Computed values

crystal  symmetry  case  method  remark  highest zone-center phonon [cm⁻¹]  observed
δ-Al3Ni2  P-3m1  +0.75% shear strain between [0001] and [11-20]  MACE-MPA-0 (machine-learned potential)  without LO-TO splitting  361  -
famatinite In0.25Ga0.75As  -  at p = 1.5 GPa  r2SCAN  without LO-TO splitting  274  -
VLa2CaO6  R-3  -  HSE06  without LO-TO splitting  705  -
LuBrI2  P21/m  -  PET-OMat-S (machine-learned potential)  doubtful: it relaxed to a cell whose proportions differ from the given one's by over 8%; without LO-TO splitting  159  -
AgBrCl  P21/m  -1% uniaxial strain along [010]  rVV10  without LO-TO splitting  227  -
Zn3AgMg2  R-3m  -  HSE06  without LO-TO splitting  266  -
Lu2BaO3  P-3m1  -  AM05  without LO-TO splitting  400  -
Bi2Mn2Sr  I4/mmm  at p = 0.5 GPa  r2SCAN  without LO-TO splitting  190  -
MgHg3S3Se  R3m  -  r2SCAN  without LO-TO splitting  346  -
Y3MgN  Pmmm  -  PBEsol  without LO-TO splitting  394  -
Zn4PbS3Se2  I4mm  -  PET-OMAD-S (machine-learned potential)  without LO-TO splitting  301  -
BiSrBaF  P4/nmm  -  r2SCAN  without LO-TO splitting  203  -
PdCs2I2Br4  I4/mmm  -  r2SCAN+rVV10  without LO-TO splitting  254  -
Hf2Zr2CN3  Cmmm  -  PBEsol  without LO-TO splitting  627  -
Ga3AsTe2Se  Cm  -  r2SCAN+rVV10  without LO-TO splitting  281  -
fergusonite terbium orthoniobate  -  -  r2SCAN  without LO-TO splitting  812  -
Pd3Pt  Pm-3m  with the lattice vectors of PtNi3  PBEsol  without LO-TO splitting  366  -
B4P3Sb  P3m1  uniaxial ε_[1-100] = +1%, ε⊥ = 0  GFN1-xTB (tight binding)  without LO-TO splitting  774  -
NOClF4  I4cm  at 1.5 GPa  HSE06+D3  without LO-TO splitting  2443  -
Bi2SrO4  C2/m  -2% [001] uniaxial strain  rVV10  without LO-TO splitting  626  -
NbMoZrN3  P3m1  -  MACE-MPA-0 (machine-learned potential)  without LO-TO splitting  492  -
Sc2S  P63mc  -  MACE-MPA-0 (machine-learned potential)  without LO-TO splitting  313  -
hcp aluminium  -  uniaxial ε_[0001] = +1.6%, ε⊥ = 0  HISS  without LO-TO splitting  299  -
SnSb2Te4  R-3m  -1.2% (0001) biaxial strain  LDA  without LO-TO splitting  169  unstrained SnSb2Te4 (R-3m): highest zone-centre phonon = 160.9 cm⁻¹ (Raman scattering)